Calculated properties

Ge2ON2 (Cmc21) by r²SCAN, static, by perturbation theory → static powder d<sub>eff</sub> 2.71 pm/V, largest static nonlinear optical coefficient d for parallel polarisations 5.62 pm/V
monoclinic BS<sub>2</sub>Tl (Cc) by DFT (PBE) → calculated density 4.94 g/cm³, formation energy with respect to competing phases 14 meV/atom, cohesive energy 4.05 eV atom⁻¹
hexagonal AuGeSr (P6<sub>3</sub>/mmc) by DFT (r2SCAN) → magnetization M 0.09 μ_B/atom
o-MAX AlC<sub>2</sub>Mo<sub>2</sub>Ti by DFT (r2SCAN) → volume 12.1 Å3/atom
hexagonal cadmium telluride by DFT (r2SCAN) → energy relative to zinc blende 3.15 meV/atom
KGaSe2 (I-42d) by r²SCAN+rVV10 → calculated density 3.95 g/cm³, cohesive energy 3.42 eV atom⁻¹
L21 InPt<sub>2</sub>Sc by DFT (r2SCAN) → calculated density 13.01 g/cm³, cohesive energy 5.46 eV atom⁻¹, DOS at E<sub>F</sub> 0.43 per eV per atom
wurtzite zinc oxide (P6<sub>3</sub>mc) by WC → average electron effective mass 0.15 m_0; vs experimental value: electron mass = 0.27 m_e (hexagonal, 300 K)
rhombohedral H<sub>2</sub>MoN<sub>2</sub> (R3m) by vdW-DF3-opt2 → theoretical bandgap 1.93 eV
B2 MgPd by DFT (PBEsol) → density of states within about 0.2 eV of the Fermi energy 0.427 states/eV per atom, direction-averaged Drude plasma frequency 7.606 eV, direction-averaged ρλ 7.977 10⁻¹⁶ Ω m²
B1 strontium selenide, at 4 GPa by GW (G0W0 from PBE) → theoretical bandgap 3.24 eV; vs experimental value: SrSe (NaCl type, Fm-3m) at ambient pressure: optical gap = 3.73 eV (300 K, absorption edge)
monoclinic Rb<sub>2</sub>TaTe<sub>6</sub>Ti (P2/c) by r²SCAN+rVV10 → calculated density 5.78 g/cm³, cohesive energy 3.78 eV atom⁻¹, DOS at E<sub>F</sub> 0.52 per eV per atom
monoclinic BeLiN (P2<sub>1</sub>/c) by DFT (r2SCAN) → volume 8.2 Å3/atom; vs experimental value: volume = 8.58 Å³/atom (diffraction)
orthorhombic HfPdSb (Pnma) by DFT (PBE) → volume 19.7 Å3/atom
tetragonal As<sub>2</sub>Se<sub>2</sub>SiZn<sub>3</sub> (P-4m2) by hybrid DFT (HSE06) → enthalpy of formation -0.54 eV atom⁻¹
trigonal manganese selenite (P-31m) by r²SCAN+U → calculated density 3.13 g/cm³
Rb2TaO3(OH) (Cm) by DFT (r2SCAN) → volume 14.8 Å3/atom
Cu2Cr2PAs (P4mm), +3.6% shear strain between [110] and [001] by PET-OMat-S (machine-learned potential) → strain energy E<sub>s</sub> 2.233 meV/atom, shear stress τ 1.484 GPa
tetragonal Mg<sub>3</sub>Ru<sub>4</sub>Sb<sub>3</sub> (I4/mmm) by DFT (r2SCAN) → calculated density 7.82 g/cm³, formation energy with respect to competing phases 28 meV/atom, cohesive energy 4.10 eV atom⁻¹, DOS at E<sub>F</sub> 0.47 per eV per atom
SSeV, 2D sheet, two layers, parallel, Se over Se by PBE+D3(BJ) → lattice parameter a 3.226 Å, mean distance to the closest neighbouring atom 2.386 Å, out-of-plane distance between the outermost atoms 8.883 Å, centre-to-centre interlayer spacing 5.822 Å
CsCl-type barium telluride by DFT (PBE) → calculated density 5.76 g/cm³, formation energy with respect to competing phases 163 meV/atom, cohesive energy 3.81 eV atom⁻¹; vs experimental value: BaTe (Fm-3m): cohesive energy = 707 kJ/mol, or 3.66 eV per atom (heats of formation); BaTe (phase not stated): density = 5.13 g/cm³ (cubic)
monoclinic Ge<sub>2</sub>O<sub>6</sub>Sn(001) surface (C2/c), 10.6 Å film by DFT (PBEsol) → mean distance to the closest neighbouring atom 1.823 Å, slab thickness d between the centres of the outermost atoms 9.751 Å, closest atom–atom distance 1.733 Å
tetragonal PdS<sub>4</sub>SiTl<sub>2</sub> (I4/mcm) by hybrid DFT (HSE06) → theoretical smallest direct band-gap energy E<sub>g</sub>,dir 1.48 eV
cubic diamond (carbon), at 6 GPa by DFT (PBEsol) (remark: without LO-TO splitting) → top zone-centre optical mode 1323 cm-1; vs experimental value: C (diamond, Fd-3m) at ambient pressure: highest zone-centre phonon = 1331 cm⁻¹ (Raman)